Compound & Symmetry & Case & Functional & Remark & Result & experiment \\
\hline
SrCa$_{4}$O$_{5}$ & C2/m & N substitutional on O, 2c (0, 0, 0.5) & r2SCAN with HSE06 band edges & - & charge-state transition level (1−/0) referenced to the VBM 2.41 eV; charge-state transition level (1−/0) under the CBM 2.75 eV & - \\
YZnAl & Pnma & - & r2SCAN & - & average volume per atom 20.4 Å3/atom & - \\
MnAlGe & Cm & - & r2SCAN & - & average volume per atom 14.2 Å3/atom & MnAlGe (P4/nmm): volume = 15.15 Å³/atom (diffraction) \\
PbFeO(BO$_{3}$) & Pnma & - & r2SCAN+U and HSE06 & - & high-frequency dielectric constant 4.45; ionic dielectric constant 9.72; refr. index 2.11; birefringence 0.188; sub-bandgap reflectance 0.127; clamped-ion polarisability 11.3 Å³ per formula unit & - \\
NaCdPO$_{4}$ & Pnma & at 300 kelvin & r2SCAN & - & frequency at 50% cumulative lattice thermal conductivity for 100 nm grains 64 cm⁻¹; frequency at 90% cumulative lattice thermal conductivity for 100 nm grains 176 cm⁻¹ & - \\
RbSb2Po4 & P-1 & Rb vacancy, in the growth that favours it most & r2SCAN+rVV10 with HSE06 band edges & - & formation energy (charge 0, Fermi level at VBM) 0.67 eV; formation energy (charge -1, Fermi level at VBM) 0.67 eV & - \\
NbCoPb & F-43m & same cell size and shape as NbIrPb & LDA & without LO-TO splitting & maximum zone-center phonon frequency (no LO-TO splitting) 179 cm⁻¹ & - \\
Rb$_{2}$BeSnTe$_{4}$ & Fddd & - & r2SCAN+rVV10 & - & occupied Te 5s band centre relative to the VBM -10.32 eV; n(Te 5p) per atom summed over filled states 4.5; occupied Te 5p band centre relative to the VBM -1.76 eV & - \\
tongbaite (Cr$_{3}$C$_{2}$) & - & - & r2SCAN & - & average volume per atom 8.9 Å3/atom & volume = 9.02 Å³/atom (diffraction) \\
HfGe$_{2}$ & P6$_{2}$22 & - & r2SCAN & - & resistivity–mean free path product along the worst axis 15.9 ×10⁻¹⁶ Ω m² & - \\
CuSnP2 & I-42d & 119Sn Mössbauer spectrum & r2SCAN & - & Sn Mössbauer isomer shift with respect to CaSnO$_{3}$ or SnO$_{2}$ 1.81 mm/s; nuclear quadrupole splitting of Sn -0.02 mm/s; principal EFG component V$_{zz}$ at the Sn site 0.26 ×10²¹ V/m²; EFG asymmetry (Sn) 0.00 & - \\
CsLiNpO$_{3}$ & Cmcm & - & r2SCAN & - & formation energy relative to the convex hull 0.0 meV per atom; cohesion energy 5.22 eV per atom; crystal density 6.74 g cm⁻³; E$_{form}$ (SOC) -2.696 eV per atom & - \\